{"formula": "Ba2PtO4", "sg": "I4_1/acd, #142", "xc": "r²SCAN", "K0 [GPa]": 116}
{"formula": "ziesite (copper pyrovanadate)", "xc": "r²SCAN", "K0 [GPa]": 80, "experimental value": "bulk modulus 53.9 GPa (single crystal, single-crystal X-ray diffraction in helium)"}